DFT results

r2SCAN with HSE06 band edges run on wurtzite-stannite copper cadmium germanium selenide, Se monovacancy, site 4b at 0.23 0.85 0.86, in the growth that favours it most (remark: further charges may be stable) finished: formation energy (E_F = E_g/2) = 1.61 eV
DFT (r2SCAN) run on Sr₄AlSi₃ (#25) finished: heat of formation = -0.5 eV per atom
DFT (r2SCAN) run on Cu₆Zn₇Al₄Se₁₆ (#1), (112̄) face finished: surface energy γ = 0.5 J/m²
hybrid DFT (HSE06) run on AgCuIn₂S₄ (#121), In monovacancy finished: transition level ε(+/0) measured from the VBM = 0.26 eV, transition level ε(+/0) measured down from the CBM = 0.82 eV
DFT (r2SCAN) run on Dy₂RuSi₂ (#12) finished: heat of formation = -0.9 eV per atom
MACE-MPA-0 (machine-learned potential) run on Zr₃HfCN₃ (#99) finished: frequency of the lowest Γ-point optical mode (negative values denote imaginary frequencies) = 101.8 cm^-1
r2SCAN+rVV10 run on orthorhombic SrSi₆N₈(100) with a cubic TiN(100) overlayer finished: shortest film–substrate distance = 1.80 Å, interface dipole (ID) = -2.06 eV
optB86b-vdW run on Na₂Ti₆O₁₃ (sodium hexatitanate) (#12) finished: heat of formation = -3.1 eV per atom [experiment: formation enthalpy = -6320 kJ/mol (powder, 298.15 K, hydrofluoric acid solution calorimetry)]
r2SCAN+rVV10 run on C₁₄H₂₆CdN₂O₁₂ (#2) finished: heat of formation = -0.6 eV per atom
r2SCAN+rVV10 run on Y8Ge3Se3S (R-3m) finished: elastic constant C11 = 136 GPa, elastic constant C12 = 37.5 GPa, elastic constant C13 = 48.7 GPa, elastic constant C33 = 113 GPa, elastic constant C44 = 62.5 GPa, elastic constant C14 = -18.0 GPa
hybrid DFT (HSE06) run on Bi₂(AsO₅)(OH) (#8) finished: calculated electronic band gap = 3.4 eV
DFT (r2SCAN) run on MgCuAl (#74), at 5 GPa finished: a = 5.036 Å, lattice parameter b = 5.116 Å, lattice parameter c = 6.897 Å, mass density = 4.292 g/cm³, mean nearest-neighbor separation = 2.606 Å, shortest Al–neighbor distance in the first coordination shell = 2.489 Å
DFT (r2SCAN) run on B3 beryllium selenide, at 300 K finished: cubic force at classical thermal amplitudes (% of harmonic) = 16, percent 4-phonon contribution to τ⁻¹ of heat-carrying phonons = 8, percentage of κ_lat carried by phonon coherences = 0.00
r2SCAN+rVV10 run on BaMnP₂Se₈ (#147) finished: atomic volume = 25 Å³/atom
hybrid DFT (HSE06) run on Ag₂MgSn₂Cl₈ (#34) finished: calculated smallest direct gap = 3.31 eV
hybrid DFT (HSE06) run on Hf₂Ni (#140), (100) face, 9.5 Å film finished: calculated electronic band gap = 0.0 eV [experiment: bulk Hf2Ni (C16, I4/mcm): band gap = 0 eV (a metal, no gap)]
DFT (r2SCAN) run on EuMg₂H₆ (#123) finished: net magnetization = 0.8 μB per atom
r2SCAN shifted to the HSE06 gap run on calcite-type gallium borate finished: refractive index at 589 nm (E ⊥ c) = 1.84, refractive index for 589 nm light polarised parallel to the c-axis = 1.76
DFT (r2SCAN) run on Li₃Zn₂Ga₉ (#71) finished: heat of formation = -0.2 eV per atom
DFT (r2SCAN) run on Y₂CrNiSi₂C (#8) finished: Y 4d orbital occupancy per atom = 2.1, Cr 3d orbital occupancy per atom = 5.2, mean energy of the filled chromium 3d states measured from the Fermi level = -2.36 eV, Ni 3d orbital occupancy per atom = 8.8, mean energy of the filled nickel 3d states measured from the Fermi level = -2.70 eV, Si 3p orbital occupancy per atom = 3.1
DFT (r2SCAN) run on ScNiPtIn (#216) finished: bare intraband plasma frequency ħω_p = 4.27 eV, lowest bare plasma energy over all polarisations = 4.01 eV, lowest plasmon energy = 13.24 eV, localised surface plasmon Q factor (−ε_1/ε_2) for 633 nm light = 0.31, solar absorptivity of the opaque material = 40 %, visible light transmittance of a 10 nm film = 38 %
DFT (r2SCAN) run on Y₂Ni₂Ga₃ (#12) finished: modulus of rigidity = 45.6 GPa, Young's modulus (Y) = 119 GPa, Poisson's ratio (μ) = 0.30, mass density = 6.84 g/cm³, bulk modulus = 99.6 GPa, universal anisotropy index A^U = 0.84
DFT (r2SCAN) run on Cs₃NdAs₂O₆ (#164) finished: effective mass of electrons in the (001) plane = 1.1 m_e, electron effective mass along [001] = 11 m_e
Boltzmann equation in r2SCAN run on PbGeTeO6 (P312) finished: off-diagonal share of the lattice thermal conductivity at room temperature from r2SCAN Boltzmann transport = 3.43 %, max-to-min anisotropy ratio of the phonon thermal conductivity at room temperature from r²SCAN BTE calculations = 2.84, smallest eigenvalue of the κ_L tensor at room temperature (r2SCAN-BTE) = 2.40 W m⁻¹ K⁻¹, average phonon linewidth-to-frequency ratio at room temperature from the Boltzmann transport equation with r2SCAN = 1.36 %, average κ_L (r2SCAN, 300 K) = 5.33 W m⁻¹ K⁻¹
DFT (r2SCAN) run on Ba4Lu6O13 (Iba2) finished: shortest Lu–O distance = 2.05 Å, shortest Ba–O distance = 2.66 Å
hybrid DFT (HSE06) run on ordered Zr₀.₂₅Ti₀.₇₅ (#63) finished: calculated electronic band gap = 0.0 eV [experiment: Zr0.25Ti0.75 (alloy, α (hcp), P63/mmc): band gap = 0 eV (a metal, no gap)]
r2SCAN+SOC run on C₁₅H₁₇ClN₂ (#2) finished: valence-band spin splitting = 0.00 meV, coefficient α of the SOC-induced valence-band spin splitting = 0.00 eV Å, conduction band spin-splitting energy = 0.00 meV, spin-splitting coefficient α_CB = 0.00 eV Å
DFT (r2SCAN) run on YCuS2 (P21/c) finished: energy above the convex hull = 0.0 meV/atom, cohesive energy = 5.09 eV per atom, mass density = 4.84 g/cm³
HSE06+SOC run on Ba₂BiInSe₅ (#36) finished: intrinsic a-axis conductivity normalised by the relaxation time τ at 900 K = 0.00063 ×10¹⁸ per Ω m s, σ_bb/τ at zero doping and T = 900 K = 4.4e-05 ×10¹⁸ per Ω m s, ratio of c-axis electrical conductivity to relaxation time at 900 K without doping = 0.00022 ×10¹⁸ per Ω m s
r2SCAN+rVV10 run on Zn₂(O₂)F₄ (#12) finished: in-plane electron effective mass = 4.2 m_e, DOS effective mass m_d* of the conduction band = 7.1 m_e, effective density of states in the conduction band at room temperature = 4.7e+20 per cm³, energy distance to the next-lowest conduction band with the same spin orientation = 0.30 eV, hole eff. mass = 10 m_e, intralayer hole effective mass = 6.8 m_e
DFT (r2SCAN) run on ordered SnS₀.₇₅Se₀.₂₅ (#123) finished: mass density = 5.371 g/cm³, mean nearest-neighbor separation = 2.899 Å, a = 4.137 Å, lattice parameter c = 11.74 Å, average of the 6 shortest interatomic distances from the Sn site = 2.929 Å
v2-sregTM run on Cs₂NaMnH₆ (#164), +3% biaxial strain in the (0001) plane, other dimensions held finished: maximum site-projected spin moment = 1.996 μB